Computed values

r2SCAN+rVV10 gives Ba$_6$TeSe$_5$ (#12) a distance to the next valence band of 0.00 eV. DFT-r2SCAN predicts that SrIr$_2$As$_2$ (#139) has a mean interband ε2 from 800 to 2500 nm of 11. DFT-r2SCAN predicts that MgSb2O6 (P42/mnm) has an energy above hull of 0.0 meV/atom, a cohesive energy of 4.60 eV/atom, a density of 5.99 g/cm³ and a formation energy with spin-orbit coupling of -1.945 eV/atom. Experiment gives it a density of 5.99 g/cm³ (byströmite, calculated from X-ray cell) and a formation enthalpy of -1743 kJ/mol (bystromite (tetragonal), powder, 298.15 K, high-temperature oxide melt solution calorimetry). DFT-r2SCAN predicts that LiCmO2 (P21/c) has a field gradient Vzz (Li) of 0.126 ×10²¹ V/m², a field gradient's asymmetry (Li) of 0.87, a quadrupole coupling size (Li) of 0.122 MHz and a highest NQR line (Li) of 0.068 MHz. DFT-r2SCAN gives SrCuScSe$_2$S (#63) an energy above hull of 0.0 meV/atom, a cohesive energy of 4.71 eV/atom and a density of 4.95 g/cm³. r2SCAN+rVV10 gives La$_4$RhIrSe$_2$ (#10) a mean interband ε2 from 800 to 2500 nm of 6.2. DFT-r2SCAN gives Ti$_3$WN$_4$ (#221) a density of 8.28 g/cm³, a cohesive energy of 6.59 eV/atom and a states at Fermi level of 0.49 per eV per atom. DFT-r2SCAN predicts that YHf2Ga9 (P4/mmm) has a unscreened plasma energy of free electrons of 6.05 eV, a least unscreened plasma energy over polarisations of 5.99 eV, a lowest plasmon of 14.58 eV, a plasmonic quality −ε1/ε2 at 633 nm of 0.23, a sunlight absorbed by an opaque piece of 29 % and a daylight through a 10 nm film of 17 %. DFT-HSE06 predicts that Cs$_8$AgAuBr$_6$ (#71) has a formation energy of -1.5 eV per atom. r2SCAN+rVV10 predicts that Zn$_2$SnGeP$_4$ (#82) has a magnetic moment of 0.0 μB per atom. r2SCAN+rVV10 predicts that Rb6HgSe4 (P63mc) has a formation energy of -1.2 eV per atom. r2SCAN+rVV10 gives CsCdAsBr$_6$ (#149) an energy above hull of 82 meV/atom, a cohesive energy of 2.54 eV/atom and a density of 3.90 g/cm³. r2SCAN+U predicts that a (0 1 0)-oriented surface of BaMo$_2$O$_2$(P$_2$O$_7$)$_2$ (#14) (half a plane of O termination above half a plane of O, MoP, O, O, O, O, P, O, O, Ba, O, O, P, O, O, O, O, MoP, 2 O, 2 O and MoP) has a filled surface states above valence top of 0.39 eV, an empty surface states below conduction bottom of 1.16 eV and a tensile surface stress averaged over directions of 1.7 N/m. r2SCAN+rVV10 with HSE06 band edges gives P63/mmc Sr(0001) on Cm AlGa3N4(010) [wurtzite (11-20)] (remark: this method failed a lab check: a barrier's change between two metals on one substrate) an electron barrier of 1.50 eV and a hole barrier of 2.24 eV. r2SCAN with spin–orbit coupling predicts that CuAu-ordered InGaP2 (P-4m2) has a undoped Seebeck coefficient (900 K) of -375 μV/K. r2SCAN+rVV10 predicts that La$_4$SnAs$_2$Se (#10) has a theoretical band gap of 0.0 eV. DFT-r2SCAN predicts that Zn$_2$SnSiP$_4$ (#82) (remark: signs depend on the cell's orientation) has an ions' part of the Pockels coefficient (r41) of -0.14 pm/V, an ions' part of the Pockels coefficient (r63) of -0.17 pm/V, an ions' part of the Pockels coefficient (r51) of -0.07 pm/V and an ions' part of the Pockels coefficient (r13) of -0.14 pm/V. DFT-r2SCAN gives Ca5Pd2In (I4/mcm) an absorption of a small sphere in water (400 to 700 nm) of 36 μm²/μm³ and an absorption of a small sphere in water (700 to 1350 nm) of 5.1 μm²/μm³. DFT-r2SCAN gives NdRhIn (#189) (remark: metallic, and in good metals electrons carry most of the heat) a bulk over shear modulus of 3.18, a longitudinal sound speed of 3.95 km/s, a transverse sound speed of 1.86 km/s, a mean sound speed of 2.09 km/s, a Debye temperature of 221 K and a minimum lattice thermal conductivity of 0.54 W/(m K). DFT-HSE06 predicts that SrAg$_2$F$_8$ (#97) has a theoretical band gap of 3.6 eV. DFT-r2SCAN gives Co$_2$PdPt (#65) a plasma frequency of 6.38 eV, a rms Fermi velocity of 5.39 ×10⁵ m/s, a resistivity times mean free path of 7.83 ×10⁻¹⁶ Ω m², a lowest plasma frequency of 6.05 eV, a highest plasma frequency of 6.90 eV and a resistivity times mean free path along best axis of 6.60 ×10⁻¹⁶ Ω m². DFT-r2SCAN predicts that Rb$_3$CdH$_5$ (#140) has a volume of 21 Å³ per atom. DFT-r2SCAN predicts that C14 Laves phase BaMg$_2$ has a bulk modulus of 23 GPa. DFT-r2SCAN gives the neutral titanium vacancy in Al$_3$TiN$_4$ (#221) (Ti-rich) a unrelaxed formation energy of 3.13 eV.